At the r2SCAN+rVV10 level, C30H34 (P-1) shows a modulus of rigidity (G) of 4.2 GPa, an E-modulus of 11.0 GPa, a Poisson's ratio of 0.31, a density of 1.21 g/cm^3, a hydrostatic bulk modulus of 9.2 GPa and a universal anisotropy index (5G_V/GR + KV/KR − 6) of 4.1.
At the DFT (r2SCAN) level, Zr6GeSb2 (P-62m) shows an a-axis length of 7.588 Å, a lattice parameter c of 3.956 Å, a density of 7.269 g/cm^3, a mean nearest-neighbor separation of 2.865 Å and a minimum nearest-neighbour distance of 2.713 Å.
According to r2SCAN+U, Ruddlesden-Popper Fe2O7Sr3 has a formation enthalpy of -2.40 eV atom⁻¹.
At the DFT (r2SCAN) level, rhombohedral F6IrSr (R-3) shows a mean combined spin moment of each Ir atom and the polarization it induces of 1 Bohr magnetons.
At the r2SCAN+U level, CeCm(PO4)2 (I-4m2) shows a density-of-states mass of conduction electrons of 13 m₀, an effective density of states for electrons at T = 300 K of 1.1e+21 cm⁻³, a splitting between the lowest CB and the next like-spin CB of 0.02 eV, an energy offset to the CBM of the other spin channel of 0.90 eV, a m*_DOS,h of 22 m₀ and an effective density of states in the valence band at 300 K of 2.5e+21 cm⁻³.
According to PBEsol+DMFT, a Fe-for-Ge substitution in Heusler Co2GeMn (1 out of 8) has a largest screened d-shell local moment in the paramagnetic phase of 3.392 Bohr magnetons and a max. instantaneous d moment of 3.577 Bohr magnetons.
According to DFT (r2SCAN), La8CoNi2Ru (P2/m) has a volume-normalized absorption cross section of a small nanosphere in water (400–700 nm) of 15 μm²/μm³ and a volume-normalized absorption cross section of a small nanosphere in water (700–1350 nm) of 5.1 μm²/μm³.
At the hybrid DFT (HSE06) level, Cs3SrHg2F9 (P-3m1) shows a calculated band gap of 4.00 eV.
According to DFT (LDA), rhombohedral Cr6Fe7 (R-3m) (under biaxial strain of +2% in the (0001) plane) has a calculated band gap of 0.00 eV.
At the r2SCAN+rVV10 level, strontium fluoride (111) [Fm-3m]/RbYS2(0001) [R-3m] shows a work of separation W_sep of 0.203 J m-2, a minimum interfacial distance of 3.02 Å and a potential step due to the interface dipole of 0.532 eV.
At the DFT (r2SCAN) level, calcium ferrite-type CaAl2O4 (Pnma) shows a κph,a (300 K, r2SCAN BTE) of 10.60 W m-1 K-1, a κph(300 K) parallel to b from the Peierls–Boltzmann equation at the r²SCAN level of 22.21 W m-1 K-1, a κL,c(300 K) from DFT (r2SCAN) + phonon BTE of 9.70 W m-1 K-1, a mean free path above which phonons carry half of the heat at 300 K (Boltzmann transport, r²SCAN) of 20.1 nm, a κL (avg., isotopically pure, 300 K, r2SCAN-BTE) of 14.34 W m-1 K-1 and a Γ_4ph/Γ_total of heat-carrying phonons at 300 K (r2SCAN, BTE) of 3.4 %.
According to r2SCAN+D3(BJ), rhombohedral AlLaS6Sb2 (R3m) has an orientationally averaged effective hole mass (harmonic average) of 2.023 m₀.
At the DFT (r2SCAN) level, monoclinic Ga6ScTi5 (C2/m) shows a Sc-site Vzz of 0.78 ×10²¹ V/m², a Sc quadrupolar asymmetry parameter ηQ of 0.03, a modulus of the scandium nuclear quadrupole coupling e²Qq/h of 4.16 MHz and a Sc NQR frequency ν_NQR (highest line) of 0.892 MHz.
At the SCAN level, the (10-11) surface of ilmenite-type MgGeO3 (R-3) (12.3 Å film) shows a calculated direct band gap of 3.130 eV. In experiments on bulk MgGeO3 (Pbca), the optical gap is 5.68 eV (polycrystal, 295 K, diffuse reflectance).
According to r2SCAN+rVV10 with HSE06 band edges, 1L-PtSSe/1L-phosphorene (remark: this method failed a lab check: barrier for holes) has a valence band offset of phosphorene with respect to PtSSe of 0.583 eV.
According to hybrid DFT (HSE06), tetragonal CrFeP2Sr (I-4m2) has a calculated band gap of 0.00 eV.
At the DFT (r2SCAN) level, the tetragonal Ni2SnZr2(201) surface (P4/mbm) (outermost layer Ni, subsurface Zr) shows an outward shift δz of outer Ni atoms with respect to mid-slab of -0.21 Å.
According to DFT (r2SCAN), tetragonal In2TaTi3 (P4/mmm) has a modulus of the indium nuclear quadrupole coupling e²Qq/h of 130 MHz and an In NQR frequency ν_NQR (highest line) of 21.7 MHz.
According to HSE06 with spin–orbit coupling, holes in Ag2SiTe3 (Cc) has a thermopower S with 1e+18 carriers/cm³ at 900 K of 603 uV/K, a thermopower S with 1e+19 carriers/cm³ at 900 K of 442 uV/K, a thermopower S with 1e+20 carriers/cm³ at 900 K of 256 uV/K and a thermopower S with 1e+21 carriers/cm³ at 900 K of 104 uV/K.
At the r2SCAN with HSE06 band edges level, the lanthanum/indium arsenide (001) contact (remark: this method failed a lab check: a barrier's change between two contacts on one III–V crystal; this method failed a lab check: a barrier's change between two nitrides or other such compounds on Si or Ge) shows an n-SBH of -0.83 eV and a p-SBH of 1.08 eV.
According to DFT (r2SCAN), orthorhombic Hf3MoZn2 (Cmmm) has a Hf 5d partial density of states at the Fermi level per eV per Hf atom of 1.03, a Mo 4d partial density of states at the Fermi level per eV per Mo atom of 0.50 and a Zn 3d partial density of states at the Fermi level per eV per Zn atom of 0.026.
According to perturbation theory (r2SCAN), orthorhombic Ga2GeN4Zn (Pmn2_1) (temperature: 600, bands: hse06, carriers: holes, doping: 19) has an optical dielectric constant (AMSET input) of 5.5.
According to DFT (r2SCAN), the orthorhombic lanthanum cuprate(110) surface (Cmce) (outermost layer half a layer of Cu, subsurface La) has an outward shift δz of outer Cu atoms with respect to mid-slab of -0.47 Å.
According to vdW-DF3-opt1, tetragonal silicon carbide (P4_2/mnm) (-3% uniaxial deformation along [100]) has a ΔE vs. the undeformed cell of 9.537 meV atom⁻¹ and a tension-positive uniaxial stress of -9.063 GPa.
At the DFT (r2SCAN) level, Sr2RhGa7 (P-4m2) shows a NN Ga–Ga separation of 2.55 Å, a nearest-neighbour bond length d(Rh–Ga) of 2.55 Å and a nearest-neighbour bond length d(Sr–Ga) of 3.31 Å.
At the r2SCAN with spin–orbit coupling level, CB electrons in monoclinic BiF3N2 (P2_1/m) shows a max. power factor/τ (T = 300 K) of 21 ×10¹⁰ W/(m K² s), a max. power factor/τ (T = 600 K) of 33 ×10¹⁰ W/(m K² s) and a max. power factor/τ (T = 900 K) of 39 ×10¹⁰ W/(m K² s).
At the DFT (r2SCAN) level, monoclinic Ag4CuPd (C2/m) shows a Pd-site Vzz of 0.96 ×10²¹ V/m², a Pd quadrupolar asymmetry parameter ηQ of 0.66, a modulus of the palladium nuclear quadrupole coupling e²Qq/h of 15.3 MHz, a Pd NQR frequency ν_NQR (highest line) of 4.28 MHz, a Cu-site Vzz of -1.52 ×10²¹ V/m² and a Cu quadrupolar asymmetry parameter ηQ of 0.03.
According to DFT (r2SCAN), Pd8CuSi2 (Immm) has a g(EF) of 0.37 per eV per atom.
According to HSE06 with spin–orbit coupling, valence-band holes in α-zirconium sulfate (remark: The holes are so heavy that they may hop rather than move in bands, which the calculation assumes) has a thermopower S with 1e+18 carriers/cm³ at 900 K of 862 uV/K, a thermopower S with 1e+19 carriers/cm³ at 900 K of 664 uV/K, a thermopower S with 1e+20 carriers/cm³ at 900 K of 465 uV/K and a thermopower S with 1e+21 carriers/cm³ at 900 K of 267 uV/K.
According to DFT (r2SCAN), tetragonal Cs3F5OZr (I4mm) has a VB1–VB2 splitting of 0.11 eV.
At the DFT (r2SCAN) level, ZrCr2 (I41/amd) shows an average net Bader charge per Zr atom of 1.12 e and an average net Bader charge per Cr atom of -0.56 e.
According to DFT (r2SCAN), hexagonal InGaO3 (P63/mmc) (at 600 K) has a 50% thermal conductivity accumulation frequency of 68 cm⁻¹ and a 90% thermal conductivity accumulation frequency of 210 cm⁻¹.